Computed values

According to PET-OMat-S (machine-learned potential), MoTa₂Ti (F4̄3m) has an average volume per atom of 17 A^3/atom.
At the r2SCAN+U level, TlFeMo2O8 (Pnma) shows an average volume per atom of 16 A^3/atom.
At the r2SCAN level, PtCdSr₂O₆ (P2₁/c) shows a Pt–O nearest-neighbor distance of 1.95 Å, a Cd–O nearest-neighbor distance of 2.23 Å and a Sr–O nearest-neighbor distance of 2.48 Å.
According to r2SCAN, ordered Ga₀.₅Al₀.₅P (I4̄2d) has an effective mass of conduction electrons within the a–b plane of 0.37 m_e and a me* along c of 0.40 m_e.
According to HSE06, KV₃O₁₂Se₂ (P6₃) has a calculated Eg of 4.1 eV.
According to r2SCAN, FeB-type YPt (Pnma) has a mean αL (1000 K) of 10.5 ppm/°C.
When GaAs (F-43m) is measured, the volume is 22.59 Å³/atom (diffraction). According to rSCAN, gallium arsenide (GaAs) has an average volume per atom of 23 A^3/atom.
According to PBEsol, Co₃USi₂ (C2/m) has an average volume per atom of 13 A^3/atom.
At the OFR2 level, AlGa₂ScN₄ (P3m1) (-1.5% biaxial strain in the (0001) plane) shows an average volume per atom of 12 A^3/atom.
According to r2SCAN, Ag₇Mg₂Ca₃ (R3̄m) has an interband contribution to ε2 at 0.5 eV of 131, an interband contribution to ε2 at 0.75 eV of 51, an interband contribution to ε2 at 1 eV of 23, an interband contribution to ε2 at 1.25 eV of 11, an interband contribution to ε2 at 1.5 eV of 6.5 and an interband contribution to ε2 at 2 eV of 4.3.
According to r2SCAN with HSE06 band edges, the F self-interstitial (Fᵢ) in GaMgF₅ (C222₁) has a zero-phonon energy for electron capture at a centre of charge 0 of 5.15 eV, a lattice relaxation energy for electron capture by the 0 charge state of 3.51 eV, a luminescence peak if a centre of charge 0 captures an electron radiatively of 1.64 eV and a PL FWHM (300 K, electron capture, initial charge 0) of 1.12 eV.
At the r2SCAN level, Ga₃B₃As₄Sb₂ (P3m1) (remark: doubtful: two programs disagree under PBEsol) shows an average volume per atom of 20 A^3/atom.